Calculated properties

DFT-r2SCAN run on YIrAsO [P4/nmm, #129] finished: plasma frequency = 3.57 eV, rms Fermi velocity = 5.68 ×10⁵ m/s, resistivity times mean free path = 22.2 ×10⁻¹⁶ Ω m², lowest plasma frequency = 0.77 eV, highest plasma frequency = 4.34 eV, resistivity times mean free path along best axis = 15.1 ×10⁻¹⁶ Ω m²
r2SCAN shifted to the HSE06 gap + SOC run on calcium bismuthide (Ca3Bi2) [R-3c, #167] finished: refractive index at long wavelengths = 3.03, electronic permittivity = 9.21, refractive index at 589 nm = 3.65, birefringence at long wavelengths = 0.064, birefringence at 589 nm = 0.106, onset of direct absorption at 1 per μm = 1.10 eV
DFT-HSE06 run on CaMgSn2O6 [Amm2], 1 + 1 superlattice finished: calculated band gap = 3.99 eV
EAM (force field) run on Zr3Cu [Pm-3m] finished: volume = 20.0 Å³/atom
an estimate of Ce³⁺'s light (PBEsol ΔSCF and a learned potential's force constants, scaled to measurement) run on La3Al5O12 garnet finished: estimated energy of Ce³⁺'s 5d-4f emission = 2.00 eV
HSE06 + SOC run on Zn2GaAsO6 [C2/c], holes finished: Seebeck coefficient at 900 K (doping 1e+18 per cm³) = 878 μV/K, Seebeck coefficient at 900 K (doping 1e+19 per cm³) = 680 μV/K, Seebeck coefficient at 900 K (doping 1e+20 per cm³) = 481 μV/K, Seebeck coefficient at 900 K (doping 1e+21 per cm³) = 284 μV/K
DFT-HSE06 run on Al4NPAs2 [Pmm2, #25], point defect Al_i⁰, periodic cell with 32 atoms finished: density of states within about 0.4 eV of the Fermi level = 0.112 states/eV per atom
r2SCAN + SOC run on BaMgS2 [Pmmn, #59], holes finished: Seebeck coefficient at 900 K (doping 1e+18 per cm³) = 788 μV/K, Seebeck coefficient at 900 K (doping 1e+19 per cm³) = 590 μV/K, Seebeck coefficient at 900 K (doping 1e+20 per cm³) = 396 μV/K, Seebeck coefficient at 900 K (doping 1e+21 per cm³) = 219 μV/K